Calculated properties

IrSc/amorphous ZrO₂ / r²SCAN (remark: a learned potential made the glass) / work function of the parted electrode: 3.21 eV / unrelaxed work of separation: 3.81 J/m²
BaCuV2O7 (space group Pnma), at 300 K / r²SCAN / cubic forces at classical thermal displacements percent of harmonic: 15 / four phonon percent of heat carrying phonons scattering: 13 / tunnelling percent of conductivity: 18
BrCl₂P (space group No. 1) / G0W0+BSE / binding energy of the lowest direct exciton: 0.933 eV / energy of the lowest bright exciton: 3.507 eV / refractive index at 589 nm with excitons: 2.006
Tl3Y2ScS6 (space group C2/m) / r2SCAN+rVV10 / hole mass (normal to the ab plane): 0.19 m_e / hole mass (along a): 0.63 m_e / hole mass (along b): 0.64 m_e
Cl₂O₄Sr (space group No. 68), sheet, 1L / rev-vdW-DF2 / calculated band gap: 2.77 eV
Tl3Ce2ScS6 (space group C2/m) / r2SCAN+rVV10 shifted to the HSE06 gap / refractive index at long wavelengths: 2.44 / electronic permittivity: 5.96 / refractive index at 589 nm: 2.57 / birefringence at long wavelengths: 0.042 / birefringence at 589 nm: 0.047 / onset of direct absorption at 1 per μm: 2.49 eV
Fe₃MoV₄ (space group No. 47) / r²SCAN / elastic constant (C44): 88.3 GPa / elastic constant (C55): 83.4 GPa / elastic constant (C66): 87.4 GPa
tetragonal IrO₂(100) on an orthorhombic MoO₃(100) substrate / r2SCAN+rVV10 (remark: this method failed a lab check: work of separation) / work of separation: 1.49 J/m²
Ti2MoFe (space group P4/mmm) / r²SCAN / quadrupole coupling size (Mo): 0.841 MHz / highest NQR line (Mo): 0.252 MHz / field gradient Vzz (Fe): -1.82 ×10²¹ V/m² / field gradient's asymmetry (Fe): 0.00
FeO₈RbS₂ (space group No. 147) / r2SCAN+U / mean phonon frequency (Rb): 72 cm-1 / mean phonon frequency (Fe): 243 cm-1 / mean phonon frequency (S): 682 cm-1 / mean phonon frequency (O): 508 cm-1
orthorhombic P₂O₅(100) on a cubic RuSi(100) substrate / r2SCAN+rVV10 / work of separation: 0.33 J/m² / shortest distance across: 2.27 Å / interface dipole: -0.64 eV
CeSb (space group No. 225) / r2SCAN+rVV10 / bulk modulus: 52 GPa; vs experiment: bulk modulus 71.5 GPa (powder, high-pressure X-ray diffraction)
ilmenite-type NaNbO3 (space group R-3) / HSE06 / calculated least direct gap: 5.59 eV / calculated band gap with spin-orbit coupling: 5.59 eV; vs experiment: NaNbO3 (Pbcm): smallest direct gap 4.45 eV (295 K, spectroscopic ellipsometry), band gap 3.48 eV
C₃Sc₄ (space group No. 220), electrons / HSE06+SOC / Seebeck coefficient at 600 K (doping 1e+18 per cm³): -619 μV/K / Seebeck coefficient at 600 K (doping 1e+19 per cm³): -423 μV/K / Seebeck coefficient at 600 K (doping 1e+20 per cm³): -239 μV/K / Seebeck coefficient at 600 K (doping 1e+21 per cm³): -123 μV/K
CrO₆TeY (space group No. 163) / r²SCAN / formation energy: -2.35 eV/atom
Au₂O₄Sr (space group No. 88), Au vacancy / r2SCAN with HSE06 band edges / transition level above valence band (-2/-3): 2.60 eV / transition level below conduction band (-2/-3): 0.65 eV